rhombohedral TaLaCa₂O₆ [R3̄] by PBE0 → calculated smallest direct gap 6.258 eV
monoclinic Zn₃Hg₃Se₄Te₂ [Cm], 1 GPa by HSE → calculated smallest direct gap 0.822 eV
orthorhombic ordered Cd₀.₅Hg₀.₅Se [Pmn2₁] by HISS+SOC → calculated smallest direct gap 0.809 eV
cubic AuScSr₂O₆ [Fm3̄m], 3 GPa by HSE → calculated smallest direct gap 3.395 eV
gamma-CuI by GFN1-xTB (tight binding) → calculated smallest direct gap 2.678 eV; vs measured: band gap 2.95 eV
tetragonal Hg₂GeS₄ [I4̄2m] by GLLB-SC → calculated smallest direct gap 2.168 eV
cubic CuBC₄N₄ [P4̄3m], -2.4% (001) biaxial strain by evGW@r²SCAN → calculated smallest direct gap 6.433 eV
rock-salt YN, -1% uniaxial strain parallel to [001] by HLE17 → calculated smallest direct gap 1.136 eV; vs measured: unstrained YN (Fm-3m): smallest direct gap 1.45 eV (powder, optical absorption edge)